crystal  space group  system  experiment  theory  remark  result
Cu₆ZnSi  P-6m2  -  -  r²SCAN  -  lightness (L*) 83; color coordinate a* 2; CIE b* 11; CIELAB chroma C* 11
ZrP₂Se  Pm  -  -  r²SCAN+rVV10  -  Zr 4d partial density of states at the Fermi level per eV per Zr atom 0.074; P 3p partial density of states at the Fermi level per eV per P atom 0.047; Se 4p partial density of states at the Fermi level per eV per Se atom 0.019
RhTaO₄  Cmmm  -  -  LDA  -  volume per atom 10.8 Å3/atom
Ba₂RhPdIn₆  Immm  -  -  r²SCAN  -  Vzz at the Pd nucleus -0.94 ×10²¹ V/m²; asymmetry parameter η of the Pd EFG tensor 0.07; absolute value of the nuclear quadrupole coupling constant of palladium 15.0 MHz; highest zero-field quadrupole resonance frequency of the Pd nuclei 4.49 MHz
Li₅TlO₄  P4₂/nmc  oxygen-site fluorine (F_O), Wyckoff site 8g, x = 0.25, y = 0.13, z = 0.91  -  r²SCAN with HSE06 band edges  further charges may be stable  number of unpaired electrons in the +1 charge state 0.00; number of unpaired electrons in the 0 charge state 1
Y₂Co₃Si₅(021) slab  Ibam  outermost layer Y₂Co₃Si₅, subsurface Y₂Co₃Si₅  -  r²SCAN  -  mean tensile surface stress (τ11 + τ22)/2 1.9 N/m
Mg2ZrO4  C2/m  at 300 K  -  r²SCAN  -  lattice thermal conductivity along the a axis within a single 100 nm grain 4.4 W/(m K); grain-interior phonon thermal conductivity parallel to b at 100 nm grain size 10 W/(m K); lattice thermal conductivity along the c axis within a single 100 nm grain 6.0 W/(m K)
Hf₂As₃  P4/nmm  -  -  r²SCAN  -  modulus of rigidity (G) 64 GPa; elastic modulus 156 GPa
Ti₂Ta₅Mn  Pn-3m  -  -  r²SCAN  -  maximum on-site magnetic moment 3.45 μ_B; μ0M 0.00 T; magnitude of the spin polarization at the Fermi level 0.00 %; energy of the lowest non-ferromagnetic order relative to the ferromagnetic state -150 meV per magnetic atom
InSe (indium(II) selenide)  P6₃/mmc  initial structure: wurtzite  InSe (phase not stated): formation enthalpy = -28.2 kcal/mol, or -0.611 eV/atom (298 K, combustion calorimetry)  optB86b-vdW  doubtful: it includes the strain energy of another functional's geometry  formation energy -0.32 eV per atom
CuAu-I ordered InGaAs2  P-4m2  Te on As's site next to Te on As's site, an ordered alloy  -  r²SCAN  -  pair binding energy for (Te_As-Te_As)²⁺ formed from Te_As⁺ + Te_As⁺ (energy cost of separating the pair) -0.25 eV
MgRhAl₅  P4/mmm  -  -  r²SCAN  -  Rh 4d partial density of states at the Fermi level per eV per Rh atom 0.29; Al 3p partial density of states at the Fermi level per eV per Al atom 0.24
C₆H₁₇AsN₂O₅  P-1  -  volume = 8.40 Å³/atom (120 K, diffraction)  r²SCAN+rVV10  -  volume per atom 8.0 Å3/atom
CoPt₁₅Se₁₆  Fmmm  -  -  r²SCANh  -  maximum on-site magnetic moment 1.18 μ_B; μ0M 0.02 T
infinite-layer CaCuO₂  -  +1.5% strain applied along the [110] axis  -  LDA  -  frequency of the lowest Γ-point optical mode (negative values denote imaginary frequencies) 151.5 cm-1
KMnHP3O10  C2/c  (110) surface, ending in half a plane of MnH over K  -  r²SCAN+U  -  surface relaxation Δz of the outer Mn atoms (relative to the slab center, outward positive) -0.86 Å; surface relaxation Δz of the outer H atoms (relative to the slab center, outward positive) -1.70 Å